DFT results

crystal, space group, case, functional, remark, result, experiment
Bi4AsO4Te, Cmmm, -, "Meep, on r²SCAN", -, image contrast of the mask's dense lines 93.2 %; reticle-induced offset in best focus between two pitches 11.2 nm, -
Ti3O5 (trititanium pentoxide), P2/c, -, HSE06, -, calculated smallest direct gap 1.75 eV, "Ti3O5 (C2/m): band gap = 0.3 eV (single crystal, 295 K, onset of optical conductivity from polarized reflectivity)"
amorphous Si0.89Al0.11O1.94, -, -, a learned potential, -, mass per unit volume 2.220 g/cm3; number density of atoms 66.635 atoms/nm³; mean coordination of the cations 3.997, -
LiSi2B, P42/nmc, (201) surface, PBEsol, -, surface energy σ 1.60 J m-2, -
Ge2SiS6, Ibam, -, r²SCAN + spin-orbit coupling, -, r²SCAN bandgap including SOC 1.99 eV, -
"amorphous B-H-N (27 at.% H and 5 at.% N, balance B, 1.439 g/cm3)", -, -, r²SCAN+rVV10, a learned potential made the glass, Cahill-Pohl minimum thermal conductivity at 300 K 1.6 W/m-K; high-temperature limit of the Cahill-Pohl minimum thermal conductivity 2.2 W/m-K; longitudinal sound velocity 7.89 km s⁻¹; transverse elastic wave velocity 4.92 km s⁻¹, -
Y5AgSn3, P63/mcm, -, r²SCAN, -, average atomic basin volume of yttrium from Bader analysis 18.1 Å³; average atomic basin volume of silver from Bader analysis 27.0 Å³; average atomic basin volume of tin from Bader analysis 41.5 Å³, -
LaGe/InAlAs2 (110) Schottky junction, -, -, r²SCAN with HSE06 band edges, this method failed its lab check, Schottky barrier to the conduction band 0.33 eV; Schottky barrier to the valence band 1.03 eV, -
CsInMo2O8, P-3m1, "+2.4% uniaxial strain along [11-20], other dimensions held", PBEsol, -, calculated direct band gap 4.096 eV, -
CsBa2Co2F11, I-4m2, -, r²SCAN+U, -, abs(C_Q) for Co 232 MHz; highest Co NQR frequency 49.5 MHz, -
Y3Ni6Ge2, Im-3m, -, "PBEsol+DMFT at 600 K with a fixed double counting, paramagnetic", -, DMFT gap in the paramagnetic phase 0.0 eV; m*/m_band (DMFT) 1.28; Sommerfeld parameter γ per f.u. in dynamical mean-field theory (DMFT) 14.0 mJ/(mol K²); largest equal-time local moment ⟨m_z²⟩^(1/2) from dynamical mean-field theory (DMFT) 1.01 μ_B; largest long-lived local moment along one axis in paramagnetic DMFT 0.08 μ_B, -
Mg2HfO4, C2/m, -, HSE06, -, volume 12.7 Å³/atom, -